Simulation summary

La4Ti3O12 in R-3 was studied in r2SCAN meta-GGA, where its vibrational free energy (50 K) equals 60 meV/atom, its vibrational free energy (100 K) equals 59 meV/atom, its vibrational free energy (200 K) equals 48 meV/atom, its vibrational free energy (298 K) equals 30 meV/atom, its vibrational free energy (600 K) equals -63 meV/atom and its vibrational free energy (1000 K) equals -243 meV/atom.
Within DFT-LDA, Ga7AlTe2Se6 in P3m1 (remark: doubtful: it includes the strain energy of another functional's geometry) is found to have a formation energy of -0.48 eV per atom.
GaAl3N3As in Cm, No. 8 (pressure: 6 GPa) was studied in SevenNet-0 (machine-learned potential), where its lowest optical phonon at the zone centre (negative if imaginary) equals 89.11 cm⁻¹.
Within r2SCAN+rVV10, B1 ThAs is found to have a bulk modulus of 109 GPa. Measurements on ThAs (Fm-3m) find a bulk modulus of 118 GPa (high-pressure X-ray diffraction).
The Mg(Mn) defect in MnSnF6 in P-1, No. 2 (sublattice concentration 1/4) was studied in PBEsol+DMFT, where its largest lasting moment of a d shell in the paramagnet equals 4.916 μB and its largest instantaneous moment of a d shell equals 4.924 μB.
Within r2SCAN+DMFT at 600 K with a fixed double counting, paramagnetic, Fe15Ir in Pm-3m (double counting: fixed, kelvin: 600) is found to have a paramagnet's gap by DMFT of 0.0 eV, a paramagnet's largest lasting local moment along one axis by DMFT of 1.99 μB and a largest instantaneous local moment along one axis by DMFT of 2.45 μB.
BaRu2O6 in P-31m, No. 162 was studied in r2SCAN meta-GGA, where its magnetic moment equals 0.00 μB per atom.
Within HSE06 + SOC, the interface of zinc oxide with Mg0.125Cd0.0625Zn0.8125O, coherently strained to (10−10)-oriented ZnO is found to have an electron barrier from the first layer into the second of 0.012 eV, a computed first layer's gap of 2.471 eV and a computed second layer's gap of 2.550 eV.
Within r2SCAN meta-GGA, V4Mn3Co in Im-3m is found to have a formation energy of -0.16 eV per atom.
Within r2SCAN+rVV10, C11H11NO4 in P-1, No. 2 is found to have an electron density of states mass of 15 m_e, an effective density of conduction states at 300 K of 1.4e+21 per cm³, a distance to the next conduction band of 0.01 eV, a hole mass of 7.7 m_e, a hole density of states mass of 9.3 m_e and an effective density of valence states at 300 K of 7.2e+20 per cm³.
BaRh(SO4)2 in P-1, No. 2 was studied in r2SCAN meta-GGA, where its effective density of valence states at 300 K equals 6.4e+20 per cm³, its distance to the next valence band of its spin equals 0.17 eV and its distance to the valence top of the other spin equals 0.06 eV.
BeCo2O4 in P6_3mc, No. 186 was studied in HSE06 hybrid DFT, where its lattice thermal conductivity in its best direction at 300 K by the Boltzmann equation in HSE06 equals 58.27 W/(m K).
LiCu3MnS4 in P-43m, No. 215 was studied in r2SCAN meta-GGA, where its mean Bader charge (Li) equals 0.89 e, its mean Bader charge (Cu) equals 0.57 e, its mean Bader charge (Mn) equals 1.14 e and its mean Bader charge (S) equals -0.93 e.
Within r2SCAN meta-GGA, Sr2Pd3CuSn4(001) in P-4m2, No. 115 (terminated by half a layer of Sr over Pd) is found to have a work function of 2.37 eV.
BaCa2LaIr in P4/mmm was studied in r2SCAN meta-GGA, where its elastic constant (C11) equals 56.2 GPa, its elastic constant (C12) equals 14.4 GPa, its elastic constant (C13) equals 18.8 GPa, its elastic constant (C33) equals 96.1 GPa, its elastic constant (C44) equals 17.0 GPa and its elastic constant (C66) equals 9.5 GPa.
Within r2SCAN+U shifted to the HSE06 gap, V4O7F5 in P1, No. 1 is found to have a refractive index at long wavelengths of 2.07, an electronic permittivity of 4.30, a refractive index at 589 nm of 2.17, a birefringence at long wavelengths of 0.316, a birefringence at 589 nm of 0.337 and a Abbe number of 12.
Within DFT-LDA, RaSnO3 in Pm-3m is found to have a formation energy of -2.57 eV per atom.
Within r2SCAN meta-GGA, a Zn(In)-V(In) pair in bixbyite In2O3 (remark: Zn_In–v_In(-4) may not be converged) is found to have a transition level above valence band (-1/-4) of 1.78 eV.
Within r2SCAN+rVV10, Y6PdTe2 in P-62m, No. 189 is found to have a magnetisation of 0.039 T and a spin polarisation at Fermi level of 4 %.
Within r2SCAN meta-GGA, AgZnAl in Imm2, No. 44 is found to have a colour CIELAB (L*) of 90, a colour CIELAB (a*) of -1, a colour CIELAB (b*) of 4 and a colour CIELAB (C*) of 4.
MgMnGaO4 in P4_122, No. 91 was studied in r2SCAN+U, where its mean Bader charge (Mg) equals 1.75 e, its mean Bader charge (Mn) equals 1.83 e, its mean Bader charge (Ga) equals 1.94 e and its mean Bader charge (O) equals -1.38 e.
Zr6ON2 in Pnnm, No. 58 was studied in anisotropic Eliashberg theory in r2SCAN, where its superconducting temperature by anisotropic Eliashberg theory in r2SCAN equals 5.0 K.
alpha-quartz SiO2 in P3221 (at 300 K) was studied in r2SCAN meta-GGA, where its frequency below which heat is carried (50%) equals 99 cm-1 and its frequency below which heat is carried (90%) equals 373 cm-1.
Within r2SCAN meta-GGA, Nb7Ga3 in C2/m is found to have a volume of 17.0 Å³ per atom.